Experimental results

- H7NF4 (R3c, hexagonal axes, Z = 6, diffraction): volume of the conventional unit cell (experimental) 630 Å³